r2SCAN meta-GGA run on potassium peroxide [Cmce] finished: volume = 18.8 Å³/atom; vs lab value: volume 19.10 Å³/atom (diffraction)
PBE0 run on cubic perovskite CsHgF3 finished: volume = 19.6 Å³/atom; vs lab value: volume 19.09 Å³/atom (diffraction)
GFN1-xTB (tight binding) run on Si2GeSn [Pmm2], +1.5% biaxial strain in the (001) plane finished: volume = 24.9 Å³/atom
DFT (PBEsol) run on TlZnF3 [Pm-3m] finished: volume = 13.9 Å³/atom
HSE06 hybrid DFT run on YB3O6 [C2] finished: volume = 12.4 Å³/atom
r2SCAN meta-GGA run on Zr8O [Fm-3m] finished: volume = 20.9 Å³/atom
r2SCAN+rVV10 run on KLuS2 [R-3m] finished: volume = 24.3 Å³/atom; vs lab value: volume 24.61 Å³/atom (301 K, diffraction)
r2SCAN+rVV10 run on SrGa2Br5Cl [P212121] finished: volume = 29.5 Å³/atom
r2SCAN+rVV10 run on dihafnium sulfide [P63/mmc] finished: volume = 19.2 Å³/atom
r2SCAN meta-GGA run on Ba5Nb8O18 [P4/mmm] finished: volume = 13.6 Å³/atom
r2SCAN meta-GGA run on epsilon-titanium dihydride [I4/mmm] finished: volume = 7.1 Å³/atom; vs lab value: volume 7.25 Å³/atom (diffraction)
SevenNet-l3i5+D3(BJ) (machine-learned potential) run on gallium antimonide, +3% axial strain in the [001] direction finished: volume = 27.7 Å³/atom
r2SCAN+rVV10 run on K2NaOI [Cmcm] finished: volume = 29.6 Å³/atom
PET-OMAD-S (machine-learned potential) run on Ti4CN3 [Pm-3m] finished: volume = 9.4 Å³/atom
PET-OMAD-S (machine-learned potential) run on cubic niobium monocarbide, at 4 GPa finished: volume = 10.9 Å³/atom; vs lab value: NbC (Fm-3m) at ambient pressure: volume 11.16 Å³/atom (diffraction)
r2SCAN meta-GGA run on tin [Cmce], spin polarisation off finished: volume = 34.6 Å³/atom; vs lab value: Sn (I41/amd): volume 27.05 Å³/atom (diffraction)
PET-MAD-S 1.6+D3(BJ) (machine-learned potential) run on 1T-tin(IV) sulfide, biaxially strained by -1% in the (0001) plane finished: volume = 22.6 Å³/atom
DFT (PBEsol) run on sodium titanium disulfide [R-3m] finished: volume = 17.5 Å³/atom; vs lab value: volume 17.87 Å³/atom (diffraction)
r2SCAN meta-GGA run on Mn5Fe13Ga7Ge3 [Pmm2] finished: volume = 12.8 Å³/atom
r2SCAN meta-GGA run on BST50 [C2221] finished: volume = 13.3 Å³/atom
DFT (PBE) run on cesium hexachloroantimonate(V) [C2/c], spin polarisation off finished: volume = 34.5 Å³/atom
r2SCAN meta-GGA run on ScAg3Hg2O2 [P-3m1] finished: volume = 16.8 Å³/atom
rSCAN run on GaAl2N3 [P3m1] finished: volume = 10.7 Å³/atom
r2SCAN meta-GGA run on MgPd2Cd2 [I4/mmm] finished: volume = 17.3 Å³/atom
r2SCAN meta-GGA run on DyScOS2 [P4/nmm] finished: volume = 18.6 Å³/atom
r2SCAN meta-GGA run on Hg3Se2Cl2 [I213] finished: volume = 27.7 Å³/atom; vs lab value: volume 26.56 Å³/atom (diffraction)
r2SCAN+U run on Ag3Co2F7 [C2] finished: volume = 13.4 Å³/atom
PET-OMAD-S (machine-learned potential) run on B2 AuMg [Pm-3m] finished: volume = 17.2 Å³/atom; vs lab value: volume 17.48 Å³/atom (diffraction)
r2SCAN+rVV10 run on K2NbOBr5 [P2], spin polarisation off finished: volume = 31.6 Å³/atom
SevenNet-l3i5 (machine-learned potential) run on zinc silicon nitride [R-3m], +1.5% axial strain in the [1-100] direction finished: volume = 9.0 Å³/atom
r2SCAN meta-GGA run on cubic Laves phase LaIr2 finished: volume = 19.1 Å³/atom; vs lab value: volume 18.92 Å³/atom (diffraction)
PET-OMAD-S (machine-learned potential) run on potassium iodide [Fm-3m], at 2 GPa finished: volume = 37.8 Å³/atom; vs lab value: KI (Fm-3m) at ambient pressure: volume 43.78 Å³/atom (diffraction)